{"formula": "OsN₃O₃Br", "sg": "P6₃mc", "xc": "rVV10", "remark": "doubtful: two programs disagree under rVV10", "m_h* (harmonic average over directions) [m_0]": 1.511}
{"formula": "ordered BeS₀.₅Se₀.₅", "sg": "I-42d", "xc": "TASK", "m_h* (harmonic average over directions) [m_0]": 0.552}
{"formula": "half-Heusler HfRhBi", "xc": "N12", "m_h* (harmonic average over directions) [m_0]": 0.237, "G_H [GPa]": 57.72, "Young's modulus (Voigt–Reuss–Hill average) [GPa]": 151.8, "C11 [GPa]": 216.0, "C12 [GPa]": 96.66}
{"formula": "Li2NbVS4", "sg": "P-6m2", "xc": "TASK", "m_h* (harmonic average over directions) [m_0]": 0.742}
{"formula": "SrAu₂O₂", "sg": "I4₁/amd", "xc": "PBEsol", "m_h* (harmonic average over directions) [m_0]": 0.263, "maximum zone-centre vibrational frequency of the computational cell [cm⁻¹]": 554.7}
{"formula": "AgAlSiO₄", "sg": "I-4", "xc": "PBEsol", "remark": "doubtful", "m_h* (harmonic average over directions) [m_0]": 2.813}
{"formula": "Na₂ScInI₄Br₂", "sg": "P-1", "xc": "LDA", "m_h* (harmonic average over directions) [m_0]": 1.102}
{"formula": "ordered Ta₀.₅Nb₀.₅PO₅", "sg": "Amm2", "xc": "PBEsol", "m_h* (harmonic average over directions) [m_0]": 1.760, "G_H [GPa]": 40.24, "Young's modulus (Voigt–Reuss–Hill average) [GPa]": 109.0, "Hill-averaged Poisson ratio": 0.354, "longitudinal sound velocity v_l (polycrystalline) [km/s]": 6.398}
{"formula": "PbZn5Te6", "sg": "P3m1", "xc": "PBEsol", "m_h* (harmonic average over directions) [m_0]": 0.319}
{"formula": "Y₂ScAlS₆", "sg": "R3", "xc": "r2SCAN", "m_h* (harmonic average over directions) [m_0]": 0.556}
{"formula": "MgLaAgP₂", "sg": "P3m1", "xc": "MVS", "m_h* (harmonic average over directions) [m_0]": 0.434}
{"formula": "LaCl₂I", "sg": "R-3m", "xc": "r2SCAN", "m_h* (harmonic average over directions) [m_0]": 1.507}
{"formula": "K3Ag2AuAs2", "sg": "C2/m", "case": "+1.2% biaxial strain in the (001) plane", "xc": "PBEsol", "m_h* (harmonic average over directions) [m_0]": 0.452, "energy relative to the unstrained structure [meV atom⁻¹]": 1.034, "half-trace of the in-plane stress tensor (compression negative) [GPa]": 0.522}
{"formula": "Bi₂O₂Se", "sg": "I4/mmm", "case": "shear strain of +1.5% between the [001] and [100] directions", "xc": "LDA", "remark": "doubtful", "m_h* (harmonic average over directions) [m_0]": 0.475, "expt.": "unstrained Bi2O2Se (I4/mmm): hole mass = 2.41 m_e (single crystal, longitudinal, ARPES)"}
{"formula": "NaAg2BiBr3Cl3", "sg": "P1", "xc": "TM", "remark": "doubtful", "m_h* (harmonic average over directions) [m_0]": 1.801}
{"formula": "B2NP", "sg": "P-4m2", "xc": "TASK", "m_h* (harmonic average over directions) [m_0]": 0.251}